Calculated properties

CsZnP3O9 (R3) by r2SCAN → volume 16.3 Å³ per atom
monoclinic Ti8C4Bi (C2/m) by r2SCAN → volume 13.9 Å³ per atom
InGaAlBN4 (I-4) by r2SCAN → volume 10.4 Å³ per atom
cubic RbKF2 (rubidium potassium fluoride) (Fm-3m) by HSE06 → volume 18.4 Å³ per atom
rhombohedral HfZrN2 (hafnium zirconium nitride) (R-3m) by r2SCAN → volume 11.8 Å³ per atom
tetragonal Sr-Au-Al-Sn compound Sr2Au4AlSn3 (P-4m2) by r2SCAN → volume 24.0 Å³ per atom
cubic UN2 (uranium nitride) (Fm-3m) by HSE06 → volume 11.8 Å³ per atom [experiment: volume 12.48 Å³/atom (diffraction)]
rhombohedral Hg4ZnS3Se2 (R3m) by PBEsol → volume 25.4 Å³ per atom
tetragonal La2NiGaC (lanthanum nickel gallium carbide) (P4/mmm) by PBEsol → volume 20.6 Å³ per atom
zincblende SiGe (F-43m), +1% biaxial strain in the (110) plane by Tersoff (force field) → volume 21.6 Å³ per atom
monoclinic AgInZrTe3 (silver indium zirconium telluride) (P21/m) by r²SCAN+rVV10 → volume 29.1 Å³ per atom
trigonal Rb3Ca2CdF9 (rubidium calcium cadmium fluoride) (P-3m1) by r2SCAN → volume 17.5 Å³ per atom
In3GaAl2As5P (Cm) by PBEsol → volume 24.9 Å³ per atom
tetragonal Pt-Rh-In compound PtRhIn2 (P4/mmm) by HSE06 → volume 16.9 Å³ per atom
rhombohedral PbCdSTe (R3m), +3% biaxial strain in the (0001) plane by HSE06 → volume 27.9 Å³ per atom
hexagonal In2S3 (indium sulfide) (P61) by r²SCAN+rVV10 → volume 25.7 Å³ per atom [experiment: In2S3 (R-3c): volume 21.83 Å³/atom (diffraction)]
rhombohedral CuSnAsTe (R3m) by HSE12+SOC → volume 27.1 Å³ per atom
tetragonal ScAgSb2 (scandium silver antimonide) (P4/nmm) by r²SCAN+rVV10 → volume 22.4 Å³ per atom
tetragonal Hf-Zr-Bi compound Hf2ZrBi (P4/mmm) by r2SCAN → volume 22.9 Å³ per atom
LiBa4Np3O12 (Im-3m) by r2SCAN → volume 16.3 Å³ per atom
triclinic Al3GaN3P (P1) by r2SCAN → volume 12.7 Å³ per atom
Cs2SrCoF6 (Fm-3m) by r²SCAN+U → volume 17.9 Å³ per atom
orthorhombic PdCrO4 (palladium chromium oxide) (Cmmm), spins parallel by PBEsol → volume 9.9 Å³ per atom
B2NP (R3m) by HSE06 → volume 8.7 Å³ per atom